Task: estimate the LDA result for Hg-site Cd (next to 4 Te) in ordered HgSe0.5Te0.5 [R3m, no. 160] (on 1 of 16 sublattice sites).
Answer: calculated E_gap (HOMO-LUMO) 0.000 eV

Task: estimate the HSE06 result for pyrochlore In2Ru2O7.
Answer: high-frequency dielectric constant 6.85, index of refraction (n) 2.62, birefringence δ 0.000, optical reflectivity at photon energies below E_g 0.200 and α_el 19.7 Å³ per formula unit

Q: What does r2SCAN+U give for elpasolite Rb2NaFeF6 (temp. 300 K)?
A: The median mean free path of heat-carrying phonons is 15 nm, the median group velocity v_g of the heat carriers is 2.4 km s⁻¹ and the median heat-carrier lifetime is 5.8 ps.

Task: estimate the r2SCAN+U result for Mg2NiNb2O8 [C2/c, no. 15] (temp. 600 K).
Answer: median mean free path of heat-carrying phonons 13 nm, median group velocity v_g of the heat carriers 3.3 km s⁻¹ and median heat-carrier lifetime 3.8 ps

Task: estimate the r2SCAN+rVV10 shifted to the HSE06 gap result for C18H16FNO2 [P2_1, no. 4].
Answer: refractive index (589 nm, 19° from c) 1.60, refractive index at 589 nm for light polarized along b 1.86 and principal refractive index at 589 nm (35° from a) 2.08

Q: What does r2SCAN give for SrRuTeO6 [P312, no. 149]?
A: The volume is 14.2 Å^3/atom.

Q: What does PET-OMAD-S (machine-learned potential) give for Ga6P4SbAs [C222, no. 21]?
A: The Debye temperature from elastic wave velocities is 347.0 K.

Q: What does r2SCAN give for Sr2Cd6In [Cmcm]?
A: The modulus of elasticity in shear is 17 GPa and the elastic modulus is 46 GPa.

Task: estimate the r2SCAN result for interstitial C in tetragonal WSi2 [I4/mmm].
Answer: E_bind (single C interstitial) -4.77 eV, change in cell volume induced by one extra carbon atom 9.5 Å^3 and M_tot(host cell + one C atom) − M_tot(host cell) 0.00 Bohr magnetons

Task: estimate the HSE06 result for O-site N in Sr3W2O9 [C2/c, no. 15] (on the 8f position with (x, y, z) = (0.16, 0.01, 0.41)) (remark: further charges may be stable).
Answer: (3+/-) CTL above the VBM 2.13 eV and (3+/-) CTL below the CBM 2.17 eV

Task: estimate the r2SCAN result for B2 VRu [Pm-3m].
Answer: volume 13.5 Å^3/atom
In experiments on VRu (Pm-3m), the volume is 13.37 Å³/atom (diffraction).

Task: estimate the r2SCAN+rVV10 result for Ni2InTe3 [P-3m1, no. 164].
Answer: bulk modulus 53 GPa

Task: estimate the r2SCAN result for CsK2Ho(PO4)2 [P-3m1, no. 164].
Answer: high-frequency dielectric constant 2.69, min. optical phonon freq. (Γ point) 55 cm^-1 and highest phonon frequency at Γ with the non-analytical term correction 1173 cm^-1

Q: What does r2SCAN give for Mg4Ag2Zn3 [P-3m1, no. 164]?
A: The abs. cross section per particle volume (small sphere in water, 400–700 nm) is 6.8 μm²/μm³ and the abs. cross section per particle volume (small sphere in water, 700–1350 nm) is 2.6 μm²/μm³.

Task: estimate the r2SCAN+U result for Cr4OF11 [C2, no. 5] (temp. 600 K).
Answer: cubic force at classical thermal amplitudes (% of harmonic) 24, percentage contribution of four-phonon processes to the scattering of heat-carrying phonons 12 and percentage contribution of tunneling to thermal conductivity 15

Q: What does r2SCAN give for apatite-type barium chloride phosphate?
A: The single-crystal elastic constant C11 is 101 GPa, the single-crystal elastic constant C12 is 40.7 GPa, the single-crystal elastic constant C13 is 49.1 GPa, the single-crystal elastic constant C33 is 127 GPa and the single-crystal elastic constant C44 is 33.9 GPa.

Q: What does r2SCAN with HSE06 band edges give for O-site N in ordered Sr0.75Ca0.25O [Cmmm, no. 65] (4h position, fractional coordinates 0.26, 0, 0.5)?
A: The number of unpaired spins in charge state +1 is 2, the number of unpaired spins in charge state 0 is 1 and the number of unpaired spins in charge state -1 is 0.00.

Task: estimate the HSEsol result for CuIn27As27I [R3, no. 146].
Answer: formation enthalpy -0.32 eV/atom

Task: estimate the r2SCAN with HSE06 band edges result for Si-site P in NaCaSiO3(OH) [P2_1, no. 4] (at the allowed chemical potentials that minimize its formation energy).
Answer: formation energy at the VBM for charge state +1 -2.44 eV and formation energy at the VBM for charge state -1 7.82 eV

Q: What does r2SCAN give for RhZn2 [I4_1/amd, no. 141]?
A: The formation enthalpy is -0.40 eV/atom.

Q: What does r2SCAN give for Y3Ag3Zn2 [P-62m]?
A: The formation enthalpy is -0.28 eV/atom.

Q: What does r2SCAN+rVV10 give for Ag2HgSiTeSe3 [Cm, no. 8]?
A: The shortest Si–Se bond length is 2.27 Å, the shortest Si–Te bond length is 2.54 Å, the shortest Ag–Se bond length is 2.59 Å and the shortest Hg–Se bond length is 2.73 Å.

Q: What does HSE06 + SOC give for In0.1875Ga0.8125N/Al0.0625Ga0.9375N on GaN(10−10)?
A: The conduction band offset of Al0.0625Ga0.9375N with respect to In0.1875Ga0.8125N is 0.555 eV, the calculated E_g(In0.1875Ga0.8125N) is 2.48 eV and the calculated E_g(Al0.0625Ga0.9375N) is 3.32 eV.

Q: What does r2SCAN+U give for Ba2CoB6O12 [R-3, no. 148]?
A: The Co NQCC (absolute value) is 91.5 MHz, the maximum cobalt nuclear quadrupole resonance (NQR) frequency is 19.2 MHz, the EFG tensor eigenvalue V_zz for B is 2.57 ×10²¹ V/m², the η of the EFG at B is 0.66, the B NQCC (absolute value) is 2.52 MHz and the maximum boron nuclear quadrupole resonance (NQR) frequency is 1.35 MHz.